Simulation summary

Calculations on Ga₂BeSe₄ (I-4) with rev-vdW-DF2 yield a calculated E_gap of 1.65 eV. With r2SCAN, we obtain for TaVGe (P4/nmm) a mass per unit volume of 11.12 g/cc, a cohesive energy (E_coh) of 5.93 eV/atom and a total DOS at the Fermi energy of 0.52 per eV per atom. With r2SCAN, we obtain for CuBa₂O₄ (I4/mmm) a mass per unit volume of 6.44 g/cc, a cohesive energy (E_coh) of 4.69 eV/atom and a total DOS at the Fermi energy of 0.34 per eV per atom. Calculations on PdTiSi₂ (P2₁/m) with PBEsol yield an E_form of -0.55 eV/atom. With r2SCAN+U, we obtain for FeCoCa₂O₆ (P2₁/c) a mass per unit volume of 4.52 g/cc, a ΔE vs. competing phases of 48 meV atom⁻¹ and a total DOS at the Fermi energy of 0.12 per eV per atom. With r2SCAN, we obtain for WSr₂O₅ (C2/m) a net spin moment of 0.00 Bohr magnetons per atom. With r2SCAN, we obtain for Al₂PbC₂ (P-3m1) a calculated E_gap of 0.00 eV. With r2SCAN, we obtain for ScTm₃Te₆ (C2/m) (remark: 4f levels left out) a calculated E_gap of 0.57 eV. Calculations on ScHfN₂ (P4/mmm) with PET-OMAD-S (machine-learned potential) yield a bulk modulus of 226 GPa. Calculations on Hg₃ZnS₄ (P-43m) with PBEsol yield a polycrystalline transverse sound velocity of 1.656 km/s and a Debye temperature ΘD from the average sound velocity of 193.1 K. Calculations on rock-salt HfB (Fm-3m) with PBE yield a mean atomic volume of 14.1 Å3/atom. With r2SCAN+D4, we obtain for Ac₂SeS₂ (Pnma) a net spin moment of 0.00 Bohr magnetons per atom. With BSE on r2SCAN, we obtain for HOF (P2₁2₁2₁) (element: O) a redshift of the first oxygen K-edge peak from the conduction band onset by the Bethe-Salpeter equation of 8.7 eV and an O K-edge XLD of 19.513 Mb. Calculations on a neutral Ru-on-Mo antisite in MoRuP (P31m) (27-atom cell) with PBE yield an average outward displacement of the defect's nearest neighbors of 0.002 Å and a largest displacement magnitude among host-lattice atoms of 0.038 Å. With PBEsol, we obtain for SnAuLi (P6₃/mmc) a resistivity of a square wire of width 8 nm at 300 K of 19.5 μΩ·cm. Calculations on potassium tetrathiovanadate(V) (I-43m) with r2SCAN+rVV10 yield a mass per unit volume of 2.27 g/cc, a ΔE vs. competing phases of 54 meV atom⁻¹ and a cohesive energy (E_coh) of 3.84 eV/atom. Calculations on BiAgK₂ (Cmcm) with r2SCAN+rVV10 yield a bulk modulus of 19 GPa. With r2SCAN, we obtain for RhRuLiGe (F-43m) a mass per unit volume of 9.31 g/cc, a cohesive energy (E_coh) of 4.68 eV/atom and a total DOS at the Fermi energy of 0.821 per eV per atom. Calculations on PBr₂Cl (P-1) with r2SCAN+D4 yield a mass per unit volume of 2.97 g/cc and a ΔE vs. competing phases of 8 meV atom⁻¹. With r2SCAN, we obtain for Zn₆Cu₆Ir₃Sc₂ (I4/mmm) a mass per unit volume of 10.35 g/cc, a cohesive energy (E_coh) of 3.96 eV/atom and a total DOS at the Fermi energy of 0.34 per eV per atom. Calculations on ScAuC (P63mc) with r2SCAN (remark: doubtful) yield a unit-cell parameter c of 7.332 Å. With r2SCAN, we obtain for a diamond (C) crystal grown at a temperature of 1500 °C with 10^18.5 boron atoms per cubic centimeter a log10 p (cm^-3) of 17.26, a thermal ionisation energy of the acceptor of 0.244 eV, a log10 of the solubility limit in cm⁻³ of 20.04 and a dopant supersaturation of -1.08 eV. With r2SCAN, we obtain for InGeP (Imm2) a mean atomic volume of 24.8 Å3/atom. Calculations on MgRh6P4 (P-6m2) (wavelength: 633, thickness: 10) with PBE yield a volume-normalized absorption cross-section of a small spherical particle in water, averaged over λ = 700–1350 nm of 5.4 μm² per μm³ and an imaginary part of the interband dielectric function averaged over 800–2500 nm of 29.7. Calculations on Cu₂AlPt (I-4m2) with MACE-MPA-0 (machine-learned potential) yield a lowest zone-center optical phonon frequency (negative if imaginary) of 95.28 cm^-1. With PBEsol, we obtain for AlScN₂ (P3m1) (+2.4% biaxial strain in the (0001) plane) an elastic modulus C33 of 96.66 GPa, an elastic modulus C44 of 99.33 GPa, an E(ε) − E(0) of 6.443 meV atom⁻¹, a direction-averaged in-plane stress σip (positive for tension) of 2.894 GPa, a polycrystalline Poisson's ratio ν (Hill average) of 0.329 and a longitudinal wave speed cL in a polycrystal of 6.723 km/s. With r2SCAN, we obtain for Ba₄LiN₂F₃ (C2/m) a nuclear quadrupole resonance (NQR) frequency of lithium-7 of 0.356 MHz and a lithium-7 quadrupolar coupling of 0.712 MHz. Calculations on CsBrClF (Cm) with r2SCAN yield an E_form of -1.56 eV/atom. With r2SCAN, we obtain for RuZr₃N₄ (P-6m2) a mean atomic volume of 11.6 Å3/atom. Calculations on strontium metaniobate (P-3) with HSE06 yield an ε(0) of 18.1. In experiments on SrNb2O6 (P21/c), the static permittivity is 28 (polycrystal, 92% dense, 295 K, dielectric spectroscopy). Calculations on ThMn₂Se₄ (I422) with r2SCAN, averaged at 300 K yield a ⟨mh*⟩ of 0.68 m₀. Calculations on ZnSr₂O₂I₂ (P-3m1) with r2SCAN+rVV10 yield a net spin moment of 0.00 Bohr magnetons per atom.